PET-OMAD-S (machine-learned potential) gives Sc2GaC2 [I4/mmm] a bulk modulus K of 131 GPa. r2SCAN meta-GGA predicts that Ti2RuMo [P4/mmm] has a bulk modulus K of 204 GPa. DFT (PBEsol) gives Ti2CuGa [I4/mmm] a bulk modulus K of 137 GPa. SevenNet-0 (machine-learned potential) gives orthorhombic ordered TaW0.5Mo0.5 [Immm, no. 71] a bulk modulus K of 243 GPa. DFT (PBEsol) gives PbFCl-type SrFBr a bulk modulus K of 46 GPa. In experiments on it, the bulk modulus is 51 GPa. PBE+D3(BJ) predicts that 2H-SnS2 has a bulk modulus K of 36 GPa. In the lab, it shows a bulk modulus of 29 GPa (berndtite, single crystal, isothermal, linear P-V fit to 5 GPa, static compression). PET-OMAD-S (machine-learned potential) gives tetragonal ordered GaSb0.5P0.5 [P-4m2, no. 115] a bulk modulus K of 61 GPa. r2SCAN meta-GGA predicts that orthorhombic NbNiSi (niobium nickel silicide) [Pnma, no. 62] has a bulk modulus K of 222 GPa.